DFT results

r2SCAN+rVV10 gives MgIn$_2$Bi [P4/mmm] an interband ε2 (0.5 eV) of 48, an interband ε2 (0.75 eV) of 59, an interband ε2 (1 eV) of 40, an interband ε2 (1.25 eV) of 39, an interband ε2 (1.5 eV) of 34 and an interband ε2 (2 eV) of 27.
DFT (r2SCAN) predicts that crystalline HfN/amorphous Al$_2$O$_3$, with 2 interfacial O atoms per nm² (remark: a learned potential made the glass) has a work function of the parted electrode of 4.664 eV and a unrelaxed work of separation of 3.927 J/m².
DFT (r2SCAN) predicts that La$_2$RhZn$_{16}$ [R3m] has a bulk modulus of 90 GPa.
DFT (r2SCAN) predicts that ZnAlCr$_4$S$_8$ [F$\bar{4}$3m] has a unscreened plasma energy of free electrons of 2.30 eV, a lowest plasmon of 0.98 eV, a width of clear window above plasmon of 0.80 eV, a sunlight absorbed by an opaque piece of 74 %, a daylight through a 10 nm film of 61 % and a mean interband ε2 from 800 to 2500 nm of 2.4.
TASK gives half-Heusler TaPtGa (remark: doubtful) a hole mass (harmonic mean over directions) of 0.513 m_e.
DFT (r2SCAN) gives HoCoGe [Pnma] a quadrupole coupling size (Ge) of 15.5 MHz and a highest NQR line (Ge) of 2.47 MHz.
DFT (r2SCAN) gives KCu$_3$F$_8$ [C2/m] a magnetic moment of 0.00 μB per atom.
DFT (r2SCAN) gives C$_3$H$_6$N$_2$O [I4$_1$/a] a r2SCAN gap without the coupling of 5.51 eV.
rVV10 gives C$_4$H$_{12}$F$_4$O$_2$S$_2$Sn$_2$ [P$\bar{1}$] (at a pressure of 1.5 GPa) a volume of 10.7 Å³ per atom. Experiment gives C4H12F4O2S2Sn2 (P-1) at ambient pressure a volume of 11.90 Å³/atom (100 K, diffraction).
hybrid DFT (HSE06) gives Cu$_2$CoO$_3$ [Pmmn] a sizes of the largest moments within atomic spheres (Co) of 2.58 μB and a sizes of the largest moments within atomic spheres (Cu) of 0.69 μB.
DFT (r2SCAN) gives TlHgAs3S6 [P21/c] an electron density of states mass of 1.2 m_e, an effective density of conduction states at 300 K of 3.1e+19 per cm³, a distance to the next conduction band of 0.00 eV, a hole mass of 2.3 m_e, a hole density of states mass of 1.8 m_e and an effective density of valence states at 300 K of 6.2e+19 per cm³.
r2SCAN with HSE06 band edges gives C on O's site in orthorhombic-I HfO2 [Pbca] (site 8c at 0.13 0.71 0.37, in the growth that favours it most) a formation energy with Fermi level at valence band top (charge +4) of -6.28 eV, a formation energy with Fermi level at valence band top (charge +3) of -4.04 eV, a formation energy with Fermi level at valence band top (charge +2) of -1.21 eV, a formation energy with Fermi level at valence band top (charge -1) of 7.53 eV and a formation energy with Fermi level at valence band top (charge -2) of 11.30 eV.
DFT-PBEsol predicts that Hf3NbCN3 [P3m1] has an elastic constant C33 of 574.7 GPa, an elastic constant C44 of 126.9 GPa, a Poisson's ratio (Hill average) of 0.252, a longitudinal speed of sound in a polycrystal of 6.331 km/s, a transverse speed of sound in a polycrystal of 3.644 km/s and an elastic Debye temperature of 535.9 K.
DFT (r2SCAN) predicts that Tm2Ni2In [Cmmm] has a shear modulus of 42.2 GPa, a Young's modulus of 109 GPa, a Poisson ratio of 0.30, a density of 9.80 g/cm³, a hydrostatic bulk modulus of 89.4 GPa and a universal anisotropy index of 0.87.
DFT (r2SCAN) gives Ti$_3$VC$_2$As$_2$ [P3m1] an absorption of a small sphere in water (400 to 700 nm) of 14 μm²/μm³ and an absorption of a small sphere in water (700 to 1350 nm) of 5.2 μm²/μm³.
r2SCAN+U predicts that Cs2RbPuCl6 [P21/c] has a mean Bader basin volume (Cs) of 41.0 Å³, a mean Bader basin volume (Rb) of 28.3 Å³, a mean Bader basin volume (Pu) of 20.4 Å³ and a mean Bader basin volume (Cl) of 38.2 Å³.
r2SCAN + spin-orbit coupling predicts that LiSbTeO6 [P-31c] has a valence spin splitting of 0.00 meV, a valence spin splitting coefficient α of 0.00 eV Å, a conduction spin splitting of 0.00 meV and a conduction spin splitting coefficient α of 0.00 eV Å.
DFT (r2SCAN) predicts that Li$_4$Ca(BO$_3$)$_2$ [Pnnm] has an electrons per atom (filled shells, B 2p) of 1.1, a band centre from the valence band top (filled shells, B 2p) of -3.92 eV, an electrons per atom (filled shells, O 2p) of 5.2 and a band centre from the valence band top (filled shells, O 2p) of -2.21 eV.
r2SCAN+U gives Sr2Ni(PO4)2 [P21/c] a nearest neighbours (P–O) of 1.52 Å, a nearest neighbours (Ni–O) of 2.01 Å and a nearest neighbours (Sr–O) of 2.44 Å.
BEEF-vdW predicts that ordered Zr$_{0.5}$Ti$_{2.5}$S$_4$ [Cmmm] (uniaxial strain ε = +3% along [001]) has a density of states within about 0.4 eV of the Fermi level of 0.801 states/eV per atom.
DFT (r2SCAN) predicts that Ba6Zn5In [Cmmm] has a resistivity times mean free path along worst axis of 25.8 ×10⁻¹⁶ Ω m².
DFT-PBEsol gives Li$_2$CaAg$_2$Bi$_2$ [R$\bar{3}$m] a calculated band gap of 0.00 eV.
DFT (r2SCAN) gives InGa3N4 [R3m] (+3% shear strain between [0001] and [1-100]) a calculated smallest direct gap of 0.895 eV. Experimentally, InGa3N4 (alloy, P63mc) has a band gap of 2.55 eV (film, 105 nm, 295 K, optical transmission).
r2SCAN+U+rVV10 gives CrBr2 [C2/m] a Curie Weiss temperature of -59 K. Experimentally, it has a Curie-Weiss temperature of -173 K (with the field in the plane of the layers, from the magnetic susceptibility, on a single crystal).
hybrid DFT (HSE06) gives GdBiSe$_3$ [R3m] a calculated least direct gap of 1.59 eV and a calculated band gap with spin-orbit coupling of 0.94 eV.
DFT (r2SCAN) gives Ba$_2$PtRhN$_2$ [Pmmm] (remark: metallic, and in good metals electrons carry most of the heat) a bulk over shear modulus of 2.32, a longitudinal sound speed of 4.45 km/s, a transverse sound speed of 2.33 km/s, a mean sound speed of 2.60 km/s, a Debye temperature of 282 K and a minimum lattice thermal conductivity of 0.67 W/(m K).
SevenNet-l3i5 (machine-learned potential) predicts that Fe$_5$Si$_7$ [I4mm] has a volume of 12.5 Å³ per atom.
a learned potential, on a structure that the potential relaxed and DFT didn't gives YSiTe [P-3m1] a volume by a learned potential, on a structure that it relaxed and DFT didn't of 26.24 Å³ per atom, a formation energy by a learned potential, on a structure that it relaxed and DFT didn't of -0.871 eV per atom and an energy above rivals by a learned potential, on a structure that it relaxed and DFT didn't of 270 meV per atom.
a hybrid's calculation of manganese's light (HSE06 ΔSCF on r2SCAN+U's structure, scaled to measurement) predicts that scheelite-type CaZnF$_4$ (ion: Mn2+, site: Ca) has an energy of Mn²⁺'s emission of 2.59 eV.
DFT (r2SCAN) predicts that Pd$_4$Pt$_2$Sn [C2/m] has a shear modulus of 53.3 GPa, a Young's modulus of 147 GPa, a Poisson ratio of 0.38, a density of 14.2 g/cm³, a hydrostatic bulk modulus of 199 GPa and a universal anisotropy index of 1.1.
r2SCAN + spin-orbit coupling predicts that CrCoPt$_2$ [P4/mmm] has an orbital moments (spins along c, Cr) of 0.063 μB, an orbital moments (spins along c, Co) of 0.117 μB, an orbital moments (spins along a, Cr) of 0.049 μB and an orbital moments (spins along a, Pt) of 0.058 μB.
PET-OMat-S (machine-learned potential) predicts that VMoNi12InGa [I4mm] has a bulk modulus of 188 GPa.